First-principles data

* Pb6SSe5 (C2/m, no. 12): PET-OMat-S (machine-learned potential) volume 29.5 Å3/atom
* TlI-type SSn: optB88-vdW volume 25.6 Å3/atom; vs experimental value: SSn (Pnma): volume = 24.31 Å³/atom (diffraction)
* Hf4N5 (I4/m, no. 87): r²SCAN volume 12.6 Å3/atom
* Zr2HfPdSi4 (Pm), +1.2% uniaxial strain along [100]: r²SCAN volume 17.2 Å3/atom
* BrMnS2Sb (C2/m, no. 12): r2SCAN+rVV10 volume 22.8 Å3/atom; vs experimental value: volume = 23.38 Å³/atom (diffraction)
* AlCuSc2 (P4/mmm, no. 123): r²SCAN volume 18.2 Å3/atom
* La2Ru2GeSi (P4mm), at 6 GPa: MS-PBEl volume 20.2 Å3/atom
* sinoite (N2OSi2): HSE volume 11.9 Å3/atom; vs experimental value: volume = 11.81 Å³/atom (diffraction)
* Co4NbPt (F-43m, no. 216): r²SCAN volume 12.6 Å3/atom
* Ir2Mn3RhSn3Ti3 (Imm2, no. 44): r2SCAN+rVV10 volume 14.7 Å3/atom
* Mg2O6TiZr (R3, no. 146), -2.4% (11-20) biaxial strain: CHGNet 0.3.0 (machine-learned potential) volume 10.9 Å3/atom
* Au4Mg2SnY (R-3m, no. 166): r²SCAN volume 20.3 Å3/atom
* CaF6Ge (Fm-3m, no. 225): GGA-PBEsol volume 16.5 Å3/atom
* Co2RuSc8Si2SnZr4 (Immm, no. 71): r²SCAN volume 20.2 Å3/atom
* HfInMgRh (P4mm, no. 99): r²SCAN volume 18.9 Å3/atom
* GaIr2Mn (P4/mmm, no. 123): r²SCAN volume 13.9 Å3/atom